Mercury has no positive electron affinity: its atomic anion is unbound.

Tables give the electron affinity of cerium as 58 kJ/mol.